Computed values

[r²SCAN] Nb9Co4Ge (I4/mcm) (remark: the magnetic order is undecided): maximum atomic magnetic moment μ_max = 1.31 Bohr magnetons, magnetisation μ0M = 0.00 T, magnitude of the spin polarization at the Fermi level = 0.00 %, energy advantage of parallel spin alignment over the best alternative arrangement = -30 meV per magnetic atom
[HSE06] FeNb5O14 (P-1) (remark: the magnetic order is undecided): maximum atomic magnetic moment μ_max = 3.72 Bohr magnetons, magnetisation μ0M = 0.00 T, energy advantage of parallel spin alignment over the best alternative arrangement = -213 meV per magnetic atom
[HSEsol] Sc7NbMo12O48 (P1) (remark: the magnetic order is undecided): maximum atomic magnetic moment μ_max = 0.63 Bohr magnetons, magnetisation μ0M = 0.02 T
[r²SCAN] hexagonal FeGe (P6/mmm) (remark: the magnetic order is undecided): maximum atomic magnetic moment μ_max = 2.34 Bohr magnetons, magnetisation μ0M = 0.00 T, magnitude of the spin polarization at the Fermi level = 0.00 %, energy advantage of parallel spin alignment over the best alternative arrangement = -0.7 meV per magnetic atom; vs experiment: ordered moment = 1.67 μB (hexagonal, for Fe, 4.2 K); FeGe (cubic B20, P213): saturation moment per atom = 0.5 μB
[r²SCAN] U3TiGe5 (P63/mcm): maximum atomic magnetic moment μ_max = 2.09 Bohr magnetons, magnetisation μ0M = 0.14 T, magnitude of the spin polarization at the Fermi level = 30 %, energy advantage of parallel spin alignment over the best alternative arrangement = -31 meV per magnetic atom
[r²SCAN] CaZnMnN₂ (P3m1, #156): maximum atomic magnetic moment μ_max = 3.63 Bohr magnetons, magnetisation μ0M = 0.00 T, energy advantage of parallel spin alignment over the best alternative arrangement = -300 meV per magnetic atom